LaBO3 (P21/m, Z = 2, diffraction) was studied experimentally, and its cell volume equals 128.6 Å³. FeBO3 (calcite type, R-3c, hexagonal axes, 30 atoms per cell, 298 K, X-ray powder diffraction) was studied experimentally, and its cell volume equals 268.8 Å³. Na4MoO5 (P-1, Z = 4, diffraction) was studied experimentally, and its cell volume equals 508.7 Å³. Sm3S4 (Th3P4 type, I-43d, 28 atoms per cell) was studied experimentally, and its cell volume equals 620.2 Å³. Ba3BiN (P63/mmc, 10 atoms per cell, Guinier powder XRD) was studied experimentally, and its cell volume equals 335.3 Å³. TiGe2 (Fddd, 24 atoms per cell, powder XRD) was studied experimentally, and its cell volume equals 381.8 Å³. As measured, C6H6FeN3O2S (P-1, 38 atoms per cell, 273 K, diffraction) is found to have a cell volume of 435.6 Å³. Zr7Ni10 (Pbca, 68 atoms per cell, diffraction) was studied experimentally, and its cell volume equals 1073 Å³. As measured, C (graphite β, rhombohedral, R-3m, hexagonal axes, 6 atoms per cell, 298 K) is found to have a cell volume of 52.79 Å³. As measured, TaFe2 (MgZn2 type (C14), P63/mmc, 12 atoms per cell) is found to have a cell volume of 156.4 Å³. As measured, TbClO (P4/nmm, Z = 2, 293 K, powder X-ray diffraction) is found to have a cell volume of 102.7 Å³. CaGaBO4 (Ccc2, 56 atoms per cell, diffraction) was studied experimentally, and its cell volume equals 749.4 Å³.